Simulation summary

ordered Mg0.25Hg0.75Te in No. 215 by r²SCAN+rVV10 → compression modulus 42 GPa
Cu4SiO6 in No. 21 by r²SCAN+U → compression modulus 134 GPa
Cd2Al2SiGeO8F2 in No. 5 by DFT-HSE06 → compression modulus 136 GPa
K3Na(TeO3)2 in No. 147 by DFT-r2SCAN → compression modulus 31 GPa
Sc3GaAl2 in No. 123 by DFT-r2SCAN → compression modulus 82 GPa
MnFe4Al in No. 51 by DFT-r2SCAN → compression modulus 130 GPa
Mg5Au2 in Ibam by DFT-r2SCAN → compression modulus 66 GPa
monoclinic double perovskite strontium yttrium niobate by DFT-r2SCAN → compression modulus 147 GPa
TaCu4Al3 in No. 123 by DFT-PBEsol → compression modulus 151 GPa
portlandite (hydrated lime) by r²SCAN0 → compression modulus 37 GPa; vs measured: bulk modulus = 31.6 GPa (single crystal, Brillouin scattering)
KCaAsO4 in Cmcm by DFT-r2SCAN → compression modulus 72 GPa
Sr6MgW4O18 in No. 1 by r²SCAN+U → compression modulus 88 GPa
La2Ir3PdGe4 in P-4m2 by DFT-r2SCAN → compression modulus 149 GPa
Bi3AlSb2O11 in No. 7 by DFT-r2SCAN → compression modulus 111 GPa
rhodium orthovanadate in No. 30 by DFT-r2SCAN → compression modulus 218 GPa
PdIrTe4 in No. 10 by r²SCAN+rVV10 → compression modulus 61 GPa